{"formula": "orthorhombic MgHfZnGa", "sg": "Pmmm, orthorhombic", "xc": "r²SCAN", "electric field gradient (EFG) V_zz at gallium nuclei [×10²¹ V/m²]": 9.36, "gallium electric field gradient (EFG) asymmetry parameter": 0.42, "Ga quadrupolar coupling constant C_Q (absolute value) [MHz]": 38.7, "frequency of the uppermost Ga NQR line [MHz]": 19.9}
{"formula": "rhombohedral HfNF", "sg": "R-3m, rhombohedral", "xc": "HSE", "bulk modulus B_0 [GPa]": 189}
{"formula": "cadmium telluride", "xc": "r²SCAN+rVV10 shifted to the HSE06 gap", "refractive index extrapolated to infinite wavelength": 2.68, "high-frequency dielectric constant": 7.17, "589 nm refractive index": 2.99, "direct absorption onset at α = 1 μm⁻¹ [eV]": 1.61, "calculated absorption onset relative to the band gap [eV]": 0.03, "direct absorption onset at α = 10 μm⁻¹ [eV]": 2.80, "measured": "refractive index = 2.67 (at 2000 nm), electronic permittivity = 7.1"}
{"formula": "triclinic CaBi6V4O20", "sg": "P-1, triclinic", "case": "vanadium vacancy defect, Wyckoff site 2i, x = 0.06, y = 0.27, z = 0.76", "xc": "r²SCAN with HSE06 band edges", "(+3/+2) triple donor level below the conduction band [eV]": 3.53, "(-1/-5) transition level above the valence band [eV]": 1.79, "(-1/-5) transition level below the conduction band [eV]": 2.19}